{"formula": "Na2PbZnF6", "sg": "Fm-3m", "xc": "r2SCAN", "volume [Å³/atom]": 16.6}
{"formula": "C7H8S", "sg": "P21", "case": "at 6 gigapascals", "xc": "r2SCAN+D3(BJ)", "volume [Å³/atom]": 7.9}
{"formula": "TaSiAs", "sg": "P4/nmm", "xc": "LDA", "volume [Å³/atom]": 15.5, "expt.": "volume 16.03 Å³/atom (diffraction)"}
{"formula": "CdTiTeO6", "sg": "P312", "xc": "r2SCAN", "volume [Å³/atom]": 12.3}
{"formula": "AuSe", "sg": "C2/m", "xc": "PET-OMATPES (a learned potential that was trained on r2SCAN), at its own relaxed structure and not DFT's", "volume [Å³/atom]": 24.8, "expt.": "volume 23.02 Å³/atom (diffraction)"}
{"formula": "MnGe2Te4", "sg": "R-3m", "xc": "r2SCAN+rVV10", "volume [Å³/atom]": 27.1}
{"formula": "TaIr4Ge", "sg": "P21/m", "xc": "r2SCAN", "volume [Å³/atom]": 14.9}
{"formula": "MnFe2B4", "sg": "Immm", "xc": "r2SCAN", "volume [Å³/atom]": 7.9}
{"formula": "Cs2Pu2Cl7", "sg": "Cmmm", "xc": "r2SCAN+rVV10", "volume [Å³/atom]": 33.0}
{"formula": "SiTe2", "sg": "I-42d", "xc": "r2SCAN+rVV10", "volume [Å³/atom]": 33.2}
{"formula": "Eu2Ni12P7", "sg": "P-6", "xc": "r2SCAN", "volume [Å³/atom]": 12.5}
{"formula": "Sc2In2AlN5", "sg": "R-3m", "xc": "r2SCAN", "volume [Å³/atom]": 11.3}
{"formula": "V2IrC", "sg": "R3m", "xc": "r2SCAN", "volume [Å³/atom]": 11.4}
{"formula": "V4Rh5Pt4", "sg": "I4/m", "xc": "r2SCAN", "volume [Å³/atom]": 14.0}
{"formula": "Ti3Co5Al2", "sg": "P4/mmm", "xc": "SevenNet-0 (machine-learned potential)", "volume [Å³/atom]": 12.7}
{"formula": "Ag4PbMg7Ga4Se16", "sg": "P-4", "xc": "HSEsol", "volume [Å³/atom]": 25.7}
{"formula": "Sc3AlO6", "sg": "R3", "xc": "r2SCAN", "volume [Å³/atom]": 10.8}
{"formula": "Ca2MnBr6", "sg": "P-31m", "xc": "r2SCAN+U+rVV10", "volume [Å³/atom]": 30.4}
{"formula": "EuRuIrGe2", "sg": "F222", "xc": "r2SCAN", "volume [Å³/atom]": 18.4}
{"formula": "CaBeZn2S4", "sg": "P3m1", "xc": "HSE06", "volume [Å³/atom]": 20.9}
{"formula": "MgZrRuAu", "sg": "P4mm", "xc": "rSCAN", "volume [Å³/atom]": 17.5}
{"formula": "La4PdAu", "sg": "P4/mcc", "xc": "r2SCAN", "volume [Å³/atom]": 30.3}
{"formula": "Ce2Sm2C2Br2Cl3", "sg": "C2/m", "xc": "r2SCAN+rVV10", "volume [Å³/atom]": 25.1}
{"formula": "MgCd5Cl12", "sg": "C2/m", "xc": "r2SCAN+rVV10", "volume [Å³/atom]": 24.2}
{"formula": "tetrarooseveltite (BiAsO4)", "case": "biaxially strained by -0.5% in the (110) plane", "xc": "r2SCAN", "volume [Å³/atom]": 12.6, "expt.": "unstrained BiAsO4 (I41/a): volume 12.58 Å³/atom (diffraction)"}
{"formula": "Sc2InPuO8", "sg": "Cmmm", "xc": "r2SCAN", "volume [Å³/atom]": 12.7}
{"formula": "AcSBr", "sg": "P4/nmm", "case": "-2.4% uniaxial strain along [001]", "xc": "vdW-DF2", "volume [Å³/atom]": 33.9}
{"formula": "Zn2Cd2STe3", "sg": "C2", "xc": "PET-MAD-S 1.6 (machine-learned potential)", "volume [Å³/atom]": 29.1}
{"formula": "SrGdSi4N7", "sg": "P63mc", "xc": "r2SCAN", "volume [Å³/atom]": 12.0}
{"formula": "Rb3Sc3ThTe8", "sg": "R-3m", "xc": "r2SCAN+rVV10", "volume [Å³/atom]": 36.4}
{"formula": "3R-WS2", "sg": "R3m", "case": "-0.8% uniaxial strain along [1-100]", "xc": "HSE06+D3", "volume [Å³/atom]": 17.9, "expt.": "unstrained WS2 (R3m): volume 17.74 Å³/atom (diffraction)"}
{"formula": "CaMg4Te5", "sg": "I-4", "xc": "r2SCAN+rVV10", "volume [Å³/atom]": 35.2}